Computed values

compound	symmetry	system	lab value	theory	remark	result
CoSi64	P-43m	-	-	r²SCAN	-	bulk modulus B 97.4 GPa
NbIrIn	P-62m, no. 189	-	-	r²SCAN	-	V/N 17.2 Å^3/atom
SrNaN	I4mm, no. 107	-	-	TASK	-	hole effective mass mh* harmonically averaged over directions 0.751 m0
Al2GeSe	I-42d	-2.4% biaxial strain in the (001) plane, other dimensions held	-	DFT-LDA	-	electron effective mass 0.32 m0
Cs3Al3Sb4	P2_1/c, no. 14	antimony vacancy	-	the study of a defect in HSE06 (with r2SCAN's lattice and size correction)	-	depth of the defect donor level from the conduction band edge (HSE06 hybrid functional) 0.67 eV; HSE06 energy separation between the deepest anion vacancy level and the nearer band edge 0.67 eV
As2O5	C2/c, no. 15	-	As2O5 (P212121): cohesive energy 4.0329 eV per atom (0 K); As2O5 (amorphous): density 4.32 g/cm³ (298 K)	r2SCAN+rVV10	-	mass per unit volume 4.81 g/cm³; signed distance to the hull of all other phases (positive above) 24 meV atom⁻¹; cohesive energy 4.15 eV per atom
Rb2Li2GeO4	P-1, no. 2	-	-	r²SCAN	-	incompressibility 48 GPa
Pt3Cu2In	Cmmm, no. 65	-	-	r²SCAN	-	Pt 5d partial density of states at the Fermi level per eV per Pt atom 0.30; Cu 3d partial density of states at the Fermi level per eV per Cu atom 0.18; In 5s partial density of states at the Fermi level per eV per In atom 0.052; In 5p partial density of states at the Fermi level per eV per In atom 0.21
chalcopyrite AgGaSe2	-	silver-site rhenium, dopant: Re, 12.5%	undoped AgGaSe2 (chalcopyrite, I-42d): band gap 1.8 eV (298 K, direct)	HLE17	-	computed maximum bandgap in the neighbourhood of the Fermi energy 0.497 eV; computed HOMO-LUMO gap 0.000 eV
CuGa5S8	P-42m	at 300 K	-	r²SCAN	-	median phonon MFP for thermal transport 140 nm; median speed of heat-carrying phonons 2.6 km s⁻¹; thermal-conductivity-weighted median phonon lifetime 57 ps
BaLaAlHfO6	F-43m, no. 216	-	-	G0W0@r2SCAN (with r2SCAN's spin-orbit coupling added)	-	computed direct QP gap (G₀W₀+SOC) 5.46 eV; computed G₀W₀+SOC gap difference Eg(direct) − Eg(fundamental) 0.00 eV
Ca2Ag5Au4	Fmmm	-	-	r²SCAN	-	spectral reflectance R(λ) at 450 nm 56 %; spectral reflectance R(λ) at 550 nm 69 %; spectral reflectance R(λ) at 633 nm 72 %; spectral reflectance R(λ) at 650 nm 72 %
YIr2Si2	P4/nmm	-	-	r²SCAN	-	phonon cut-off frequency ν_max 463 cm⁻¹; average phonon frequency 209 cm⁻¹; Debye temperature from the mean phonon frequency 402 K; widest phononic band gap 123 cm⁻¹; ZPVE 39.0 meV atom⁻¹; specific heat at constant volume at 298 K 0.212 kJ/(kg K)
Co5PtS8	F-43m, no. 216	-	-	r²SCAN	-	spectral reflectance R(λ) at 450 nm 43 %; spectral reflectance R(λ) at 550 nm 44 %; spectral reflectance R(λ) at 633 nm 45 %; spectral reflectance R(λ) at 650 nm 45 %
CoPSe	P2_1/c, no. 14	n-type carriers	-	r2SCAN + spin-orbit coupling	The undoped crystal's own electrons and holes change the coefficient by 10 μV/K or more up to 10¹⁸ per cm³ at 300 K, up to 10¹⁹ at 600 K and up to 10²⁰ at 900 K, and the second set's often at heavier doping and lower temperature too. Those values, of which some even have their sign reversed, hang on the gap, and on giving electrons and holes the same relaxation time. r2SCAN usually makes a gap too narrow. HSE06 gives these bands a gap of 0.92 eV	peak thermoelectric power factor per relaxation time at 300 K 10 ×10¹⁰ W/(m K² s); peak thermoelectric power factor per relaxation time at 600 K 38 ×10¹⁰ W/(m K² s); peak thermoelectric power factor per relaxation time at 900 K 65 ×10¹⁰ W/(m K² s)
Ca2IrO3	Immm, no. 71	-	-	r²SCAN	without LO-TO splitting	highest optical phonon frequency at Γ 838 cm⁻¹
FeNi2Pt3	Cmmm, no. 65	-	-	r²SCAN	-	saturation magnetization 0.91 T; Fermi-level spin polarization -57 %
K2NaPbF6	P2_1/c, no. 14	-	-	r²SCAN	-	electron effective mass 4.10 m0
Sr12MgGa6	Im-3	-	-	r²SCAN	-	saturation magnetization 0.007 T; Fermi-level spin polarization 37 %
ZnPuCl6	P-31m, no. 162	-	-	HSE	-	computed direct band gap 2.66 eV
Sr2CoO2Cl2	I4/mmm, no. 139	-	-	r2SCAN+U and HSE06	-	wavenumber ν̃ of the most intense IR line 291 cm⁻¹; maximum IR mode intensity 1314 km/mol; sum of infrared (IR) band intensities 2950 km/mol; largest ωLO among the polar modes 567 cm⁻¹
ZnCr2F12	P-1, no. 2	-	-	r2SCAN+U+rVV10	-	second-order elastic constant C24 2.0 GPa; second-order elastic constant C25 1.1 GPa; second-order elastic constant C26 -2.9 GPa; second-order elastic constant C34 -0.3 GPa; second-order elastic constant C35 -2.0 GPa; second-order elastic constant C36 -2.5 GPa
Yb2O2(CO3)	Cmcm, no. 63	-	-	r²SCAN	-	V/N 11.6 Å^3/atom
AgHf2S4	Fd-3m	-	-	r²SCAN	-	σ_abs/V for a small spherical nanoparticle in water at λ = 400–700 nm 5.2 μm²/μm³; σ_abs/V for a small spherical nanoparticle in water at λ = 700–1350 nm 11 μm²/μm³
NS2	P42nm	at 2 GPa	-	r2SCANh	-	computed band gap Eg 1.89 eV
Al	Fm-3m, no. 225	ε = -3.6% along [111], all other strain components zero	unstrained Al (Fm-3m): plasma energy 12.5 eV (by fitting optical data), plasma energy 15.1 eV (Drude plasma energy), plasma energy 12.5 eV (298 K, intraband Drude strength, optical), product of resistivity and mean free path 7.6 10⁻¹⁶ Ω m² (single crystal, by Fuchs' model, residual resistivity against thickness)	GGA-PBEsol	-	DOS near EF (about ±0.2 eV) 0.373 states/eV per atom; average vF 14.82 10⁵ m/s; Drude ħω_p (rms average over x, y and z) 12.41 eV; ab-plane unscreened plasma frequency 12.60 eV; ωp ∥ c 12.02 eV; direction-averaged ρλ 5.033 10⁻¹⁶ Ω m²
Sr2Ru3O8	C2/m	gap: own, wavelength: 248, period: 100, width: 30, height: 150	-	Meep, on r2SCAN	-	wire-grid PER at 248 nm 13.2 dB; transmittance of the wire-grid polariser at a wavelength of 248 nm 63 %
Heusler MnPd2In	-	(001)-plane biaxial strain: -0.75%	-	MACE-MPA-0 (machine-learned potential)	-	strain energy -0.126 meV atom⁻¹; mean in-plane stress σ∥ (positive = tensile) 0.168 GPa
Ag7Hg(AsO4)(SO4)Te2	P21	(001) surface	-	r²SCAN	-	surface ionization energy 6.18 eV
MgAl2Te2Se2	C2, no. 5	n-type carriers	-	r2SCAN + spin-orbit coupling	-	thermopower at 300 K for a doping level of 1e+18 cm⁻³ -361 μV/K; thermopower at 300 K for a doping level of 1e+19 cm⁻³ -175 μV/K; thermopower at 300 K for a doping level of 1e+20 cm⁻³ -53 μV/K
Au4SnSb3	Pm-3m, no. 221	-	-	r²SCAN	-	per-atom electron population of the occupied Sb(5s) states 1.8; mean energy of the filled antimony 5s states measured from the Fermi level -9.26 eV; per-atom electron population of the occupied Sb(5p) states 3.4; mean energy of the filled antimony 5p states measured from the Fermi level -3.44 eV
perovskite LaNiO3	R-3c, no. 167	-	bulk modulus 188 GPa (powder, room-temperature measurement)	r²SCAN	-	incompressibility 187 GPa